Q: What does r²SCAN give for Na3HgF7 [Cm]?
A: The ΔEf is -2.1 eV/atom.

Q: What does r²SCAN give for Ge2Sb2S7 [Fdd2]?
A: The ΔEf is -0.3 eV/atom.

Task: estimate the r²SCAN result for Cu2AuO3 [C2].
Answer: ΔEf -0.5 eV/atom

Task: estimate the r²SCAN result for LaIrPtIn5 [Imm2].
Answer: ΔEf -0.6 eV/atom

Q: What does HSE give for MgV2O6 [C2/m]?
A: The ΔEf is -2.5 eV/atom.
As measured, it has a formation enthalpy of -2202 kJ/mol (298 K).

Q: What does MS-B86bl give for TaNiIr2 [I-4m2]?
A: The ΔEf is -0.4 eV/atom.

Q: What does r²SCAN+rVV10 give for Ca2La2MgTi3O12 [P-1]?
A: The ΔEf is -3.6 eV/atom.

Task: estimate the r²SCAN result for Zr2CuSi [Pnma] (no spin).
Answer: ΔEf -0.6 eV/atom

Task: estimate the r²SCAN+U result for Pu(SeO3)2 [P21/c].
Answer: ΔEf -1.8 eV/atom

Task: estimate the GGA-PBEsol result for cubic TiAl3.
Answer: ΔEf -0.4 eV/atom
In experiments on TiAl3 (I4/mmm), the formation enthalpy is -149.6 kJ/mol (from fcc Al and alpha-Ti).

Q: What does LDA give for Hg3ZnSeTe3 [Pm]?
A: The ΔEf is -0.2 eV/atom.

Task: estimate the r²SCAN result for Zr2Co [I4/mcm].
Answer: ΔEf -0.2 eV/atom
When Zr2Co (I4/mcm) is measured, the formation enthalpy is -79.3 kJ/mol (by direct synthesis calorimetry).

Task: estimate the r²SCAN+rVV10 result for SnSe [P41212].
Answer: ΔEf -0.5 eV/atom
Measurements on SnSe (Pnma) find a formation enthalpy of -21.5 kcal/mol (298 K).

Q: What does r²SCAN+rVV10 give for Tl3Ac2PuSe6 [C2/m]?
A: The ΔEf is -1.6 eV/atom.

Task: estimate the r²SCAN result for Ba2Rh3O9 [I23].
Answer: ΔEf -1.5 eV/atom

Task: estimate the r²SCAN+rVV10 result for Mg2CdZnSe4 [I-42m].
Answer: ΔEf -1.1 eV/atom